Calculated properties

Q: What does r2SCAN+U give for TiMn<sub>3</sub>O<sub>6</sub> (P1)?
A: The shear modulus is 63.3 GPa, the Young's modulus is 165 GPa, the Poisson ratio is 0.30, the density is 4.69 g/cm³, the hydrostatic bulk modulus is 130 GPa and the universal anisotropy index is 1.0.

Q: What does r2SCAN+rVV10 give for AlIn<sub>2</sub>F<sub>5</sub> (C2/c)?
A: The shear modulus is 15.9 GPa, the Young's modulus is 39.6 GPa, the Poisson ratio is 0.25, the density is 4.88 g/cm³, the hydrostatic bulk modulus is 24.0 GPa and the universal anisotropy index is 3.3.

Task: estimate the r2SCAN+U result for NiPbSr<sub>3</sub>O<sub>6</sub> (R-3c).
Answer: shear modulus 60.3 GPa, Young's modulus 153 GPa, Poisson ratio 0.27, density 6.70 g/cm³, hydrostatic bulk modulus 110 GPa and universal anisotropy index 0.41

Task: estimate the r2SCAN+rVV10 result for YIn11N12 (Cm).
Answer: shear modulus 51 GPa and Young's modulus 137 GPa

Task: estimate the r²SCAN result for WCu<sub>2</sub>O<sub>4</sub> (P-1).
Answer: shear modulus 25.1 GPa, Young's modulus 66.1 GPa, Poisson ratio 0.32, density 7.10 g/cm³, hydrostatic bulk modulus 44.1 GPa and universal anisotropy index 2.7

Q: What does r²SCAN give for GaB<sub>4</sub>N<sub>5</sub> (I-4m2)?
A: The shear modulus is 286 GPa and the Young's modulus is 669 GPa.

Task: estimate the r²SCAN result for ZrIn<sub>31</sub>N<sub>32</sub> (Pm-3m).
Answer: shear modulus 105 GPa and Young's modulus 265 GPa

Task: estimate the r2SCAN+U result for NiWO4 (P2/c).
Answer: shear modulus 74.6 GPa, Young's modulus 196 GPa, Poisson ratio 0.31, density 7.91 g/cm³, hydrostatic bulk modulus 173 GPa and universal anisotropy index 0.73
Experimentally, it has a bulk modulus of 137 GPa (monoclinic wolframite, powder, high-pressure synchrotron XRD).

Q: What does r2SCAN+rVV10 give for HfBaSeS<sub>2</sub> (P4/mmm)?
A: The shear modulus is 44.8 GPa, the Young's modulus is 113 GPa, the Poisson ratio is 0.26, the density is 5.91 g/cm³, the hydrostatic bulk modulus is 78.4 GPa and the universal anisotropy index is 0.40.

Q: What does r²SCAN give for ZnNi<sub>3</sub>B<sub>2</sub> (C2/m)?
A: The shear modulus is 94.8 GPa, the Young's modulus is 248 GPa, the Poisson ratio is 0.31, the density is 7.93 g/cm³, the hydrostatic bulk modulus is 215 GPa and the universal anisotropy index is 0.61.
As measured, it has a Poisson's ratio of 0.29 (ceramic, resonant ultrasound spectroscopy).

Task: estimate the r²SCAN result for KClF4 (I4/mcm).
Answer: shear modulus 8.4 GPa, Young's modulus 22.7 GPa, Poisson ratio 0.35, density 2.50 g/cm³, hydrostatic bulk modulus 24.4 GPa and universal anisotropy index 0.70

Task: estimate the r2SCAN+U result for NiGa2O4 (P4122).
Answer: shear modulus 93.3 GPa, Young's modulus 244 GPa, Poisson ratio 0.31, density 6.16 g/cm³, hydrostatic bulk modulus 213 GPa and universal anisotropy index 0.36

Q: What does r²SCAN give for MnHoB<sub>4</sub> (Pbam)?
A: The shear modulus is 200 GPa, the Young's modulus is 446 GPa, the Poisson ratio is 0.12, the density is 7.62 g/cm³, the hydrostatic bulk modulus is 192 GPa and the universal anisotropy index is 0.14.

Task: estimate the r²SCAN result for strontium pyrotantalate (Cmcm).
Answer: shear modulus 77 GPa and Young's modulus 195 GPa

Task: estimate the r²SCAN result for cubic double perovskite barium yttrium ruthenate.
Answer: shear modulus 83.7 GPa, Young's modulus 212 GPa, Poisson ratio 0.26, density 6.40 g/cm³, hydrostatic bulk modulus 149 GPa and universal anisotropy index 0.30

Task: estimate the r²SCAN result for Mn<sub>2</sub>Si (Immm).
Answer: shear modulus 67.3 GPa, Young's modulus 161 GPa, Poisson ratio 0.20, density 6.02 g/cm³, hydrostatic bulk modulus 88.0 GPa and universal anisotropy index 0.49
Measurements on Mn2Si (phase not stated) find a density of 6.2 g/cm³ (288 K).